First-principles data

AgScS2 (I-42d) was studied in MACE-MPA-0 (machine-learned potential), where its cell volume per atom equals 24.7 A^3/atom. Within r2SCAN meta-GGA, Ca3NbO6 (R-3) is found to have a compression modulus of 109 GPa. MgAuGa (Pnma) was studied in r2SCAN meta-GGA, where its electron occupation of the 5d subshell per gold atom equals 9.6, its occupied Au 5d band center relative to the Fermi level equals -5.56 eV, its electron occupation of the 4s subshell per gallium atom equals 1.4, its occupied Ga 4s band center relative to the Fermi level equals -6.66 eV, its electron occupation of the 4p subshell per gallium atom equals 2.8 and its occupied Ga 4p band center relative to the Fermi level equals -3.55 eV. A Sb_Te center in SrLaSbTe (R3m) was studied in HSE06 hybrid DFT, where its acceptor ionization energy (0/1−) equals 0.03 eV and its acceptor level (0/1−) below Ec equals 0.89 eV. A (110) slab of trirutile Cr2TeO6 was studied in HSE06, as a correction to r²SCAN+rVV10, where its E_vac − E_VBM (HSE06) equals 7.75 eV and its depth of the HSE06 conduction band edge below the vacuum level at the most stable surface equals 4.28 eV. Within DFT (PBEsol), trilithium phosphate (I-42m) is found to have a polycrystalline shear modulus in the Voigt-Reuss-Hill approximation of 44.23 GPa, an isotropic Young's modulus in the Voigt–Reuss–Hill (VRH) scheme of 111.5 GPa, a C11 of 122.0 GPa, a C12 of 47.74 GPa, a C13 of 62.66 GPa and a C33 of 109.7 GPa. Within r²SCAN+rVV10, Rb2Ga2Te3 (C2/m) is found to have a cell volume per atom of 36.0 A^3/atom. Li3Cr3GeO8 (R-3m) was studied in r²SCAN+U shifted to the HSE06 gap, where its E_onset (direct absorption, α = 1/μm) equals 5.26 eV, its calculated absorption onset relative to the band gap equals 0.27 eV, its E_onset (direct absorption, α = 10/μm) equals 5.58 eV, its absorption coefficient at 589 nm from direct transitions equals 0.00 per μm and its ideal PCE at 0.5 μm absorber thickness (direct transitions only) equals 0.0 %. Within r²SCAN shifted to the HSE06 gap, Rb2Be3S4 (Ibam) is found to have a RI (long-wavelength limit) of 2.03, a high-frequency dielectric constant of 4.11, an index of refraction at 589 nm of 2.08, a long-wavelength birefringence of 0.038, a birefringence at a wavelength of 589 nm of 0.042 and a νd of 30. bismuth(III) selenide (P21/m) was studied in r²SCAN+rVV10, where its rate of change of the band gap with pressure equals 21.6 meV/GPa, its calculated bandgap volume deformation potential αV equals -0.66 eV, its calculated derivative of the smallest direct gap with respect to ln V equals 1.87 eV and its bulk modulus equals 30.4 GPa. Experiment gives Bi2Se3 (rhombohedral tetradymite, R-3m) a bulk modulus of 53 GPa (300 K, high-pressure powder XRD). Within r²SCAN+rVV10, Cu2Al2Te3Se (C2) is found to have a minimum Al–Se interatomic distance of 2.43 Å, a minimum Cu–Se interatomic distance of 2.43 Å and a minimum Cu–Te interatomic distance of 2.56 Å. FrCs2ScF6 (I4/m) was studied in HSE06 hybrid DFT (remark: doubtful: it includes the strain energy of another functional's geometry), where its mixing enthalpy with respect to I4/m Fr3ScF6 and I4/m Cs3ScF6 equals 6.763 meV atom⁻¹. Within r²SCAN+rVV10, ZnNiTe (R3m) is found to have an elastic shear modulus of 20.6 GPa, an elastic modulus (E) of 53.8 GPa, a Poisson's ratio ν of 0.31, a mass per unit volume of 7.18 g/cm^3, a bulk modulus of 38.7 GPa and a universal elastic anisotropy index of 3.5. Within r2SCAN meta-GGA, beta-WB (Cmcm) is found to have a cell volume per atom of 10.3 A^3/atom. When WB (I41/amd) is measured, the volume is 10.27 Å³/atom (diffraction). Within r²SCAN+U, vanadyl difluoride (Cc) is found to have an absolute value of the nuclear quadrupole coupling constant of oxygen of 0.536 MHz and a maximum oxygen nuclear quadrupole resonance (NQR) frequency of 0.160 MHz. Within r2SCAN meta-GGA, MnCo2P (Fm-3m) is found to have a mass per unit volume of 7.77 g/cm^3, a cohesive energy Ec of 4.35 eV per atom and a density of states at the Fermi energy of 0.231 per eV per atom.